Calculated properties

DFT (PBEsol) gives PdSi2Ta2 [Immm] (remark: without LO-TO splitting) a top zone-centre optical mode of 504 1/cm. rVV10 gives BiOS2Sb [P4/nmm] (remark: without LO-TO splitting) a top zone-centre optical mode of 458 1/cm. PET-OMat-S (machine-learned potential) gives Mg2MoO5 [Cmcm] (remark: without LO-TO splitting) a top zone-centre optical mode of 807 1/cm. DFT (r2SCAN) predicts that AgC2N2Na [C2/c] (remark: without LO-TO splitting) has a top zone-centre optical mode of 2221 1/cm. HISS gives GaMgRu [Pmmm] ((100) in-plane biaxial strain of +2.4%, no out-of-plane cell relaxation) (remark: without LO-TO splitting) a top zone-centre optical mode of 278 1/cm. rVV10 gives MoS2Te2Ti [P3m1] (remark: without LO-TO splitting) a top zone-centre optical mode of 374 1/cm. r2SCAN+rVV10 gives BaLaAgTeSe2 [Cmcm] (remark: without LO-TO splitting) a top zone-centre optical mode of 169 1/cm. hybrid DFT (HSE06) predicts that CdHgSe4Zn2 [Cm] (remark: without LO-TO splitting) has a top zone-centre optical mode of 205 1/cm. r2SCAN+rVV10 predicts that CdCu2SeSnTe3 [Cm] (remark: without LO-TO splitting) has a top zone-centre optical mode of 208 1/cm. DFT (r2SCAN) predicts that Ba2Nb2O7 [Cmc2_1] (remark: without LO-TO splitting) has a top zone-centre optical mode of 862 1/cm. PET-OMat-S (machine-learned potential) predicts that K2NiF4-type dicalcium silicate ((100) in-plane biaxial strain of +2%, no out-of-plane cell relaxation) (remark: without LO-TO splitting) has a top zone-centre optical mode of 688 1/cm. DFT (r2SCAN) predicts that FeLa4OS6 [P6_3mc] (remark: has imaginary modes; without LO-TO splitting) has a top zone-centre optical mode of 378 1/cm. MEAM (force field) gives L12 MnNi3 [Pm-3m] (-1% strain applied along the [001] axis) (remark: without LO-TO splitting) a top zone-centre optical mode of 323 1/cm. DFT (r2SCAN) predicts that MgCd2HgSe4 [I-42m] (+2.4% biaxial strain in the (001) plane) (remark: without LO-TO splitting) has a top zone-centre optical mode of 268 1/cm. When unstrained InSe (gamma (layered), R3m) is measured, the highest zone-centre phonon is 227 cm⁻¹ (Raman). DFT (r2SCAN) predicts that rock-salt InSe [Fm-3m] (+1.5% biaxial strain in the (001) plane) (remark: doubtful: the k-mesh, or the interpolation on it, may be too coarse; without LO-TO splitting) has a top zone-centre optical mode of 118 1/cm. r2SCAN+U predicts that NiO8PdV2 [P-3m1] (remark: without LO-TO splitting) has a top zone-centre optical mode of 1042 1/cm.